Computed values

Measurements on Ti2O3 (R-3c) find a volume of 10.44 Å³/atom (diffraction). r2SCAN+U predicts that Ti2O3 [Immm] has an average volume per atom of 11.3 Å³/atom.

HSE06 hybrid DFT predicts that Cu at the Zn position (CuZn) in zinc-blende ZnS [F-43m, no. 216] (remark: further charges may be stable) has a 0–0 transition energy for electron capture starting from charge state 0 of 2.31 eV, a lattice relaxation energy for electron capture by the 0 charge state of 0.26 eV, a mean phonon energy ħω for electron capture at q = 0 of 33 meV, a lower bound on the Huang–Rhys factor S for electron capture in charge state 0 of 7.7, a classical electron capture barrier for charge state 0 of 4.11 eV and a peak photon energy emitted if electron capture by the 0 charge state is radiative of 2.05 eV.

HSE06 hybrid DFT gives the Sc–Sc complex (ScHf–ScHf) in HfZrO4 [Pc, no. 7] (ordered alloy) (remark: the host may rearrange around Sc_Hf–Sc_Hf(+1)) a total magnetic moment in charge state +1 of 1 Bohr magnetons.

PET-OMat-S (machine-learned potential) predicts that W3TaNb2Pt6 [C2/m] has an isotropic shear modulus μ (Hill approximation) of 126.1 GPa, a Young's modulus E in the Hill approximation of 324.7 GPa, a largest normal-mode wavenumber at the simulation cell's Brillouin-zone center of 218.2 cm^-1, an enthalpy of mixing ΔH_mix from the Cmmm end members WNbPt2 and WTaPt2 of -1.074 meV/atom, a Voigt-Reuss-Hill Poisson ratio ν_VRH of 0.287 and a longitudinal wave speed cL in a polycrystal of 4.834 km/s.

HSE06 hybrid DFT gives I at the Br position (IBr) in Cs2PbGeBr6 [I4/mmm, no. 139] (1 out of 18) a lattice parameter a of 8.239 Å, a lattice parameter c of 11.52 Å, a ⟨d⟩ from the doped site to its 2 NNs of 3.046 Å and a relative change in mean atomic volume of 2.162 %.

r2SCAN meta-GGA gives a neutral Sn monovacancy (VSn) in Pd9Sn2Bi [P4/mmm, no. 123] (supercell of 24 atoms) a mean radial displacement of the defect's first coordination shell (positive outward) of -0.016 Å and a maximum host-atom displacement of 0.097 Å.

r2SCAN+rVV10 with dielectric-dependent hybrid r2SCAN band edges gives a tetragonal ZnSnAs2(110)/cubic CdSe(110) heterostructure (remark: not checked against measurements) a band offset VBM(ZnSnAs2) − VBM(CdSe) of 1.06 eV and a band offset CBM(ZnSnAs2) − CBM(CdSe) of -0.06 eV.

r2SCAN+rVV10 predicts that tetragonal Ni2B(101) deposited on cubic NbC(100) has an interfacial work of separation of 3.56 J m-2, a minimum atom–atom distance between film and substrate of 1.89 Å and a contact potential difference of 1.28 eV.

r2SCAN+rVV10 gives cubic Nb3Ge(100) deposited on δ-Ni2Si(001), lattice match 3 an interfacial work of separation of 4.58 J m-2, a minimum atom–atom distance between film and substrate of 2.44 Å and a contact potential difference of -0.980 eV.

HSE06 hybrid DFT predicts that CaAcAl3O7 [P21, no. 4] has a calculated Eg of 5.71 eV.

r2SCAN meta-GGA gives Hf2IrPt5 [Pbam, no. 55] an imaginary part of the interband dielectric function at 0.5 eV of 30, an imaginary part of the interband dielectric function at 0.75 eV of 19, an imaginary part of the interband dielectric function at 1 eV of 18, an imaginary part of the interband dielectric function at 1.25 eV of 19, an imaginary part of the interband dielectric function at 1.5 eV of 24 and an imaginary part of the interband dielectric function at 2 eV of 24.

HSE06 + spin-orbit coupling gives the ZnSe0.0625Te0.9375/Hg0.125Zn0.875S0.1875Te0.8125 heterojunction (substrate: Cd0.3125Mg0.6875Se(001)) a band offset CBM(Hg0.125Zn0.875S0.1875Te0.8125) − CBM(ZnSe0.0625Te0.9375) of -0.490 eV, a band offset VBM(ZnSe0.0625Te0.9375) − VBM(Hg0.125Zn0.875S0.1875Te0.8125) of 0.074 eV, a calculated energy gap of ZnSe0.0625Te0.9375 of 1.938 eV and a calculated energy gap of Hg0.125Zn0.875S0.1875Te0.8125 of 1.522 eV.

r2SCAN meta-GGA predicts that NbAs [I41md, no. 109] has a % change in a per 1% change in cell volume of 0.27 and a linear strain along c (%) per 1% increase in volume of 0.46.

r2SCAN meta-GGA predicts that Ti9Zn2Al [P4/mmm, no. 123] has a plasma frequency ωp of 2.62 eV, a √⟨v_F²⟩ of 2.09 ×10⁵ m/s, a resistivity–mean free path product (ρλ) of 16.3 ×10⁻¹⁶ Ω m², a smallest intraband plasma frequency of 2.56 eV, a max. plasma freq. of 2.73 eV and a ρ × λ (best axis) of 16.1 ×10⁻¹⁶ Ω m².

perturbation theory (r2SCAN) predicts that Zn2Sb3As [P41, no. 76] (temperature: 900, bands: hse06, carriers: electrons, doping: 19) has a high-frequency dielectric constant ε∞ used in the AMSET calculation of 13.0.

r2SCAN meta-GGA gives Ti2PtZn2 [I4/mmm, no. 139] an imaginary part of the interband dielectric function at 3 eV of 18 and an imaginary part of the interband dielectric function at 5 eV of 10.

vdW-DF-cx gives Mg3NSb [Pm-3m, no. 221] ((001) plane strained biaxially by +1.6%, remaining dimensions unchanged) a strain-induced change in total energy of 5.217 meV/atom and an average in-plane stress (σxx + σyy)/2 (tensile > 0) of 2.925 GPa.

PET-MAD-S 1.6 (machine-learned potential) gives B4N2PAs [R3m, no. 160] a lowest zone-centre optic mode frequency (negative when imaginary) of 160.0 cm^-1.

r2SCAN with HSE06 band edges gives a Zn monovacancy (VZn) in Hg2CdZnS4 [I-42m, no. 121] a zero-phonon transition energy for hole capture by the q = +1 defect of 0.78 eV and a Franck–Condon relaxation energy on hole trapping by the +1 charge state of 1.05 eV.

r2SCAN meta-GGA predicts that W substituting for Sn in L12 Ni3Sn [Pm-3m] (1 in 8) (remark: doubtful) has a substitutional energy of 0.12 eV.

r2SCAN + spin-orbit coupling predicts that electron transport in Ti3Ni4Bi2Sb2 [I-42m, no. 121] (remark: The undoped crystal's own electrons and holes change the coefficient by 10 μV/K or more up to 10¹⁹ per cm³ at 600 K and up to 10²⁰ at 900 K, and the second set's often at heavier doping and lower temperature too. Those values hang on the gap, and on giving electrons and holes the same relaxation time. HSE06 gives these bands a gap of 0.63 eV) has a maximum S²σ/τ at 300 K of 13 ×10¹⁰ W/(m K² s), a maximum S²σ/τ at 600 K of 39 ×10¹⁰ W/(m K² s) and a maximum S²σ/τ at 900 K of 57 ×10¹⁰ W/(m K² s).

r2SCAN meta-GGA predicts that SrCaPt2Zn2 [P-3m1, no. 164] has a resistivity–mean free path product along the worst axis of 32.2 ×10⁻¹⁶ Ω m².

r2SCAN meta-GGA gives Sn 3d core electrons in D019 Fe3Sn [P63/mmc, no. 194] (reference: white tin, in space group 141) a XPS binding energy referenced to EF of 484.92 eV, a core-electron binding energy shift (ΔCEBE) of 0.02 eV, an initial-state component of the XPS chemical shift of -0.12 eV and a final-state relaxation component of ΔBE of 0.14 eV.

r2SCAN with HSE06 band edges gives Li on Sr's site in Sr2InTaO6 [P21/c] (in the growth that favours it most) a formation energy with the Fermi level at midgap of 0.38 eV.